Calculated properties

Within r²SCAN, Mg5Au2 in C2/c is found to have an interband ε2 (3 eV) of 5.6 and an interband ε2 (5 eV) of 2.0.
Within r²SCAN, Na5RuO5 in C2/m is found to have a mean electron effective mass of 0.32 electron masses.
Within r²SCAN, high-temperature clinoenstatite (magnesium metasilicate) in C2/c is found to have a hole mass (at 23° from c) of 2.3 m_e, a hole mass (at 23° from the normal to the bc plane) of 6.3 m_e and a hole mass (along b) of 9.5 m_e.
La4Ti3O12 in R-3 was studied in r²SCAN, where its volume at 300 K equals 12.48 Å³/atom, its density at 300 K equals 6.24 g/cm³, its static bulk modulus equals 163 GPa and its bulk modulus at 0 K equals 159 GPa. In experiments on La4Ti3O12 (R-3), the volume is 12.33 Å³/atom (diffraction).
CaNi2Sn2 in I4/mmm was studied in r²SCAN, where its absorption of a small sphere in water (400 to 700 nm) equals 21 μm²/μm³ and its absorption of a small sphere in water (700 to 1350 nm) equals 11 μm²/μm³.
Within r²SCAN, Y2Ru2In in Immm is found to have a states at the Fermi level of 0.68 per eV per atom.
Within r²SCAN, a Hf2Pd contact to 3C-SiC(110) is found to have an interface energy of 1.55 J/m².
Within r²SCAN, La2AgAl5 in Cmcm is found to have a width of hyperbolic range of 0.00 eV and a mean interband ε2 from 800 to 2500 nm of 45.
Within r2SCAN+rVV10, BaSnS2 in Pmn21 is found to have a field gradient Vzz (Ba) of 9.29 ×10²¹ V/m², a field gradient's asymmetry (Ba) of 0.88, a quadrupole coupling size (Ba) of 53.0 MHz, a highest NQR line (Ba) of 29.8 MHz, a field gradient Vzz (Sn) of -7.09 ×10²¹ V/m² and a field gradient's asymmetry (Sn) of 0.76.
Within HSE06 with spin–orbit coupling, SrCaGaGeN in P21/m is found to have a undoped Seebeck coefficient (300 K) of 414 μV/K, a undoped Seebeck coefficient (600 K) of 228 μV/K and a undoped Seebeck coefficient (900 K) of 174 μV/K.
Within r2SCAN+U, NaVO(AsO4) in P21/c is found to have a volume of 11.8 Å³ per atom.
Mg8Rh2Au in C2/m was studied in r²SCAN, where its mean Bader charge (Mg) equals 1.46 e, its mean Bader charge (Rh) equals -4.14 e and its mean Bader charge (Au) equals -3.41 e.
Within r2SCAN with spin–orbit coupling, Ag(C8H6ON4S)(PF6) in Cm is found to have a valence spin splitting of 0.00 meV, a valence spin splitting coefficient α of 0.12 eV Å and a conduction spin splitting of 0.00 meV.
Mg6Rh5Pd in Cmmm was studied in r²SCAN, where its reflectance (450 nm) equals 53 %, its reflectance (550 nm) equals 58 %, its reflectance (633 nm) equals 58 % and its reflectance (650 nm) equals 58 %.
V2TiSiC4 in P3m1 (+2.25% strain along the [0001] axis, no transverse cell relaxation) was studied in r²SCAN, where its lowest optical phonon at the zone centre (negative if imaginary) equals 101.5 cm⁻¹.
Zr2B2N in P-6m2 was studied in r²SCAN, where its formation energy equals -1.38 eV per atom.